First-principles data

r²SCAN run on NbVNi2 in P4/mmm finished: volume = 13 Å^3/atom
r²SCAN run on TlAmMo2O8 in P4/nnc finished: volume = 16 Å^3/atom
r2SCAN+rVV10 run on NpCe2Na3Se6 in C2/m, #12 finished: volume = 27 Å^3/atom
r2SCAN+rVV10 run on CdCu2Br4 in I-42m, #121 finished: volume = 26 Å^3/atom
r²SCAN run on NaCdPO4 (sodium cadmium phosphate) in Pnma, #62 finished: volume = 13 Å^3/atom; vs expt.: NaCdPO4 (Pna21): volume 12.71 Å³/atom (diffraction)
GGA-PBEsol run on Ga3AlSr2S4Se4 in Pm, #6 finished: volume = 25 Å^3/atom
r²SCAN run on BeZn3S4 in P-43m, #215 finished: volume = 18 Å^3/atom
SevenNet-l3i5 (machine-learned potential) run on SnNi in Cmcm, #63 finished: volume = 17 Å^3/atom; vs expt.: SnNi (P63/mmc): volume 18.18 Å³/atom (diffraction)
r2SCAN+rVV10 run on bcc chromium, spin-restricted finished: volume = 11 Å^3/atom; vs expt.: Cr (Im-3m): volume 11.99 Å³/atom (diffraction)
r²SCAN run on Pt3PdNi4 in P4mm, #99 finished: volume = 13 Å^3/atom
DFT-LDA run on CoN in F-43m, -4.5% uniaxial strain along [110] finished: volume = 9 Å^3/atom
HSE06+D3 run on Xe in P63/mmc finished: volume = 72 Å^3/atom